Laboratory data

Task: give the experimental result for MnO2 (P42/mnm, Z = 2, diffraction).
Answer: cell volume 55.24 Å³

Q: What cell volume has been measured for Cd3As2 (α, body-centered tetragonal, I41/acd, Z = 32, single crystal, X-ray Weissenberg photographs)?
A: 4090 Å³.

Task: give the experimental result for KMo6S8 (rhombohedral, R-3, 45 atoms per cell, hexagonal axes).
Answer: cell volume 855.5 Å³

Task: give the experimental result for Ag2BaSnSe4 (I222, 16 atoms per cell).
Answer: cell volume 444.9 Å³

Q: What cell volume has been measured for CaGaSnH (P3m1, Z = 1, diffraction)?
A: 82.73 Å³.

Task: give the experimental result for Hf2Pd (I4/mmm, Z = 2, X-ray powder diffraction).
Answer: cell volume 116.9 Å³

Task: give the experimental result for Cd (hcp, P63/mmc, 2 atoms per cell, 298 K).
Answer: cell volume 42.86 Å³

Q: What cell volume has been measured for BaZnF4 (Cmc21, 24 atoms per cell, 295 K, diffraction)?
A: 356.5 Å³.

Q: What cell volume has been measured for As (R-3m, hexagonal axes, 6 atoms per cell, x-ray analysis)?
A: 129.1 Å³.

Q: What cell volume has been measured for CuI (diamond-like, F-43m, Z = 4)?
A: 220.7 Å³.

Task: give the experimental result for Na6(SO4)2FCl (sulphohalite, Fm-3m, 72 atoms per cell).
Answer: cell volume 1020 Å³

Task: give the experimental result for KNO3 (R3m, hexagonal axes, Z = 3, diffraction).
Answer: cell volume 238.7 Å³

Q: What cell volume has been measured for Dy2O2Bi (ThCr2Si2 type, I4/mmm, 10 atoms per cell, excess O incorporated, nominal Dy2O2Bi + 0.5 CaO, powder XRD Rietveld)?
A: 200.1 Å³.

Task: give the experimental result for Ba2YCu3O7 (Pmmm, 13 atoms per cell, diffraction).
Answer: cell volume 172.3 Å³

Task: give the experimental result for Co2TiSn (Fm-3m, Z = 4).
Answer: cell volume 224.4 Å³

Task: give the experimental result for Ca2Ge (P63mc, 6 atoms per cell, diffraction).
Answer: cell volume 188.3 Å³